DFT results

1. Mg2Zn3O5 (space group I-4m2, no. 119): rigid-ion Morse (force field) lowest optical phonon at the zone centre (negative if imaginary) 98.52 cm⁻¹
2. GaAl2B2P5 (space group R3m, no. 160): DFT-PBEsol lowest optical phonon at the zone centre (negative if imaginary) 68.61 cm⁻¹
3. sulfurous anhydride (space group Ama2, no. 40): DFT-PBEsol volume 15.2 Å³ per atom [observed: SO2 (Aea2): volume = 18.45 Å³/atom (143 K, diffraction)]
4. BaNi4O8 (space group R-3m, no. 166): r²SCAN+U computed band gap 0.47 eV
5. Ag2AuZn5 (space group I4/mmm): DFT (r2SCAN) bulk modulus 112 GPa
6. Zr2MgIn (space group Pmmm, no. 47), at the lattice parameters of Zr2ZnIn: DFT (r2SCAN) resistivity at 300 K 26.5 μΩ cm
7. Tl3Mg2CdF9 (space group P-3m1, no. 164): DFT (r2SCAN) hole mass (in the ab plane) 3.5 m_e, hole mass (along c) 9.4 m_e
8. Ti3Pd4Sb4 (space group I-42m, no. 121): DFT (r2SCAN) (remark: signs depend on the cell's orientation) piezoelectric strain coefficient (d14) -3.2 pC/N, piezoelectric strain coefficient (d36) -3.0 pC/N
9. C20H13ClS (space group P-1, no. 2): r²SCAN+rVV10 elastic constant (C44) 2.6 GPa, elastic constant (C55) 5.6 GPa, elastic constant (C66) 7.5 GPa, elastic constant (C14) -1.6 GPa, elastic constant (C15) -0.3 GPa, elastic constant (C16) -0.2 GPa
10. niobium iron antimonide (space group F-43m, no. 216): GW (G0W0 from HSE06) computed band gap 0.40 eV [observed: band gap = 0.41 eV (room-temperature FTIR reflectance)]
11. AgCuZnSiTe4 (space group I-4, no. 82): r²SCAN+rVV10 density 5.79 g/cm³, energy above competing phases 28 meV/atom, cohesive energy 3.14 eV/atom
12. chalcopyrite CuBSe2, [001] axis strained uniaxially by -4.5%: DFT (r2SCAN) energy relative to the unstrained cell 8.971 meV/atom, uniaxial stress, positive in tension -3.516 GPa
13. SrAg10Zn2 (space group Fmmm, no. 69): DFT (r2SCAN) absorption of a small sphere in water (400 to 700 nm) 23 μm²/μm³, absorption of a small sphere in water (700 to 1350 nm) 2.0 μm²/μm³
14. Cu4MgNb2Te8 (space group C222, no. 21): DFT (r2SCAN) net magnetic moment 0.00 μB per atom
15. Hf2Si (space group I4/mcm), +2% uniaxial strain along [110]: PET-MAD-S 1.6 (machine-learned potential) lowest optical phonon at the zone centre (negative if imaginary) 104.4 cm⁻¹
16. RhPt5In2 (space group Pbam, no. 55), neutral Rh-on-In antisite (Rh_In), 32-atom cell, μi = μi(pure element): hybrid DFT (HSE06) (remark: doubtful: it includes the strain energy of another functional's geometry) formation energy 2.32 eV